Computed values

Crystal, Space group, Case, experimental value, Method, Remark, Result
Fe(BC4N4)2·2H2O, I-42d, -, -, r²SCAN+rVV10, -, effective valence band density of states (300 K) 2.1e+20 cm⁻³; energy separation to the next valence band of the same spin 0.01 eV; separation of the valence-band edges of the two spin channels 1.57 eV
tetragonal Cs2SrCdBi2, "P-4m2, #115", cell parameters taken from Cs2SrMgBi2, -, SevenNet-l3i5 (machine-learned potential), without LO-TO splitting, maximum zone-center phonon frequency (no LO-TO splitting) 105 cm-1
La3AuSiS7, P63, "(10-10) surface, ending in S over S and La, from the bulk band edges", -, r²SCAN, -, conduction band minimum below the vacuum level 3.6 eV
tetragonal Sr2Ir2AlSi, "P4mm, #99", (001) plane strained biaxially by -4.5%, -, MACE-MPA-0 (machine-learned potential), -, lowest zone-centre optic mode frequency (negative when imaginary) 90.08 cm-1
tetragonal WNi3In2, "P4/mmm, #123", -, -, LDA, without LO-TO splitting, maximum zone-center phonon frequency (no LO-TO splitting) 233 cm-1
rutile tin(IV) oxide, -, (Va_{Sn}–Ta_{Sn}) defect complex, -, HSE06, Ta_Sn–v_Sn can rearrange into a lower defect; shallow levels aren't counted, minimum stable defect charge q -3 e
rock-salt lead monoselenide, -, "Zn_{Pb}, site fraction 1/16", -, GGA-PBEsol, -, substitutional energy 0.6 eV
hexagonal BaAg6In4, "P-6, #174", -, -, r²SCAN, -, reflectance at 450 nm 64 %; reflectance at 550 nm 59 %; reflectance at 633 nm 71 %; reflectance at 650 nm 73 %
Sr2Pd5Ga3, Ibam, -, -, r²SCAN, -, interband imaginary permittivity ε″ at 3 eV 8.0; interband imaginary permittivity ε″ at 5 eV 4.3
monoclinic Ba2AsTe4, "P2_1/m, #11", -, -, r²SCAN+rVV10, -, "Drude plasma energy ħΩ_p 2.75 eV; Fermi-surface rms average of v_F 8.26 ×10⁵ m/s; ρλ 53.8 ×10⁻¹⁶ Ω m²; ħω_p,min 0.34 eV; largest principal value of ω_p 4.72 eV; resistivity scaling figure of merit ρλ for the best axis 18.2 ×10⁻¹⁶ Ω m²"
triclinic Na2CdZn3AlGaO8, "P1, #1", -, -, DD-r²SCANH, -, calculated band gap 4.6 eV
cubic Mn2CoAl, "F-43m, #216", -, "saturation moment per atom = 0.5 μB (polycrystal, 5 K, SQUID magnetometry)", r²SCAN + SOC, -, magnetic polarization J (spin only) 0.46 T